Simulation summary

NaAgCl₂ (P4/mmm) / GGA-PBEsol / unit-cell parameter a 3.891 Å / unit-cell edge length c 5.487 Å
CuAlTi₂O₆ (R3) / r²SCAN (remark: doubtful) / static relative permittivity 26.2
K5Tl3Gd2O10 (R-3m) / r²SCAN / mean atomic volume 16.1 Å³ per atom
Nb7Rh6 (R-3m) / r²SCAN / E_form -0.41 eV/atom
La2Os2Be5I (P-3m1) / r²SCAN+rVV10 / mean atomic volume 17.9 Å³ per atom
Sr6Pb2SnSe9 (Cm) / r²SCAN+rVV10 / net spin moment 0.00 μ_B/atom
lithium iron silicate (I4̄) / r²SCAN+U / net spin moment 0.00 μ_B/atom
Ba₂SnTeO₆ (Fm3̄m) / r²SCAN+rVV10 / net spin moment 0.00 μ_B/atom
hafnium silicate (I4₁/amd) / GLLB-SC (remark: doubtful) / electron effective mass 2.17 m_0
CsCl-type LiAg (Pm-3m), -1% biaxial strain in the (110) plane / DFT-LDA / density of states within about 0.2 eV of the Fermi energy 0.293 states/eV per atom / avg. Fermi velocity vF 10.18 10⁵ m/s / directionally averaged bare plasma frequency 7.986 eV / direction-averaged resistivity scaling figure of merit (ρ0λ) 8.752 10⁻¹⁶ Ω m² / strain energy 1.018 meV per atom / average in-plane normal stress (+ tensile, − compressive) -1.077 GPa
TaGe (P6₃/mmc) / WC (remark: doubtful) / avg. Fermi velocity vF 3.696 10⁵ m/s
KAuTe (Pmma), temperature: 600, doping: 20 / scattering in proportion to the density of states in r²SCAN with spin-orbit coupling / Seebeck coefficient α with DOS-proportional scattering at an n-type carrier density of 10²⁰ cm⁻³ and 600 K -102 μV/K / p-type Seebeck coefficient S (10²⁰ cm⁻³, 600 K, DOS-proportional scattering) 203 μV/K
NaLaHgSe₃ (R3m) / r²SCAN+rVV10 / mean atomic volume 28.5 Å³ per atom
ReClF₃ (P4/nmm) / r²SCAN+rVV10 / mean atomic volume 17.0 Å³ per atom
GaAlPSb (Pmm2) / GGA-PBEsol / G_Hill 37.33 GPa / aggregate Young's modulus Y (VRH) 94.27 GPa / ν_VRH 0.263 / calculated Vickers hardness (empirical relation) 5.637 GPa / longitudinal sound speed in the polycrystalline material 5.215 km s⁻¹
RuTaAl₂ (I4/mmm) / GGA-PBE / mean atomic volume 15.5 Å³ per atom
NaCuTe (P63/mmc) / r²SCAN+rVV10 / crystallographic density Dx 5.10 g/cm3 / cohesive energy per atom 3.16 eV/atom
KV(BO3)2 (R-3) / r²SCAN+rVV10 / crystallographic density Dx 3.02 g/cm3 / ΔE vs. competing phases 107 meV per atom / cohesive energy per atom 6.04 eV/atom
hcp Zn (P63/mmc) / GGA-PBEsol / mean atomic volume 14.0 Å³ per atom [experiment: volume = 15.21 Å³/atom (diffraction)]
Hf₃Ni₃Sb₄ (I4̄3d) / r²SCAN+rVV10 / calculated minimum direct band gap 0.85 eV
Li₂IrO₄ (P2/c) / r²SCAN / calculated electronic band gap 0.67 eV
elpasolite Cs₂KInF₆ / r²SCAN / crystallographic density Dx 4.46 g/cm3 / ΔE vs. competing phases -39 meV per atom / cohesive energy per atom 4.01 eV/atom
Hg₂AuSbF₆ (R3) / r²SCAN / mean atomic volume 15.7 Å³ per atom
ScRhTe (F-43m) / r²SCAN+D4 / crystallographic density Dx 7.48 g/cm3 / ΔE vs. competing phases -82 meV per atom